Calculated properties

r2SCAN meta-GGA gives AlCu2Ti (P63/mmc, #194) ((0001) plane strained biaxially by +1.5%, remaining dimensions unchanged) an average nearest-neighbor distance ⟨dNN⟩ of 2.495 Å, a shortest Al–X distance (X in the first shell) of 2.499 Å and a longest center-to-vertex distance in the Al coordination polyhedron of 2.499 Å.
r2SCAN meta-GGA gives Sn7S5Se2 (R-3m, #166) (at 4 gigapascals) a cell volume per atom of 23.7 Å3/atom.
r2SCAN meta-GGA gives VHfSb (I4/mmm, #139) a magnetic moment per atom of 0.00 μ_B/atom.
r2SCAN meta-GGA predicts that inverse perovskite TlCa3N has a G of 38.0 GPa, a modulus of elasticity in tension of 92.0 GPa, a Poisson's ratio of 0.21, a density of 4.73 g/cc, a bulk modulus B of 53.0 GPa and a universal elastic anisotropy index of 0.15.
r2SCAN+rVV10 predicts that C10H18O4 (P-1, #2) has a cell volume per atom of 7.9 Å3/atom. In experiments on it, the volume is 9.25 Å³/atom (210 K, diffraction).
r2SCAN meta-GGA predicts that Pd3Ca2As2 (C2/m, #12) has an interband ε2 averaged over 800–2500 nm of 23.
r2SCAN meta-GGA predicts that Mn10Cr2Y (Cmcm, #63) has a μ0M of 0.87 T and a spin polarisation at the Fermi level of 10 %.
r2SCAN meta-GGA predicts that LaCo4Ge2 (P42/mnm) has a magnetic moment per atom of 0.86 μ_B/atom.
r2SCAN with HSE06 band edges gives a F substitutional on O (F_O) in Ga6Ba2O11 (Pnnm, #58) (8h position, fractional coordinates 0.18, 0.55, 0.16, optimal growth conditions for forming this defect) a formation energy (EF = Eg/2) of 0.02 eV.
r2SCAN meta-GGA gives CoTiB (Pnma, #62) an electronic DOS at the Fermi energy of 0.54 per eV per atom.
r2SCAN meta-GGA predicts that ZnTlN3O6 (R3) (on the lattice of CdTlN3O6) (remark: doubtful) has a CBM effective mass of 3.75 m_0.
r2SCAN meta-GGA gives Co2Mn2V2GeSi (P-4m2, #115) a manganese site moment of -0.82 Bohr magnetons and a cobalt site moment of 1.14 Bohr magnetons.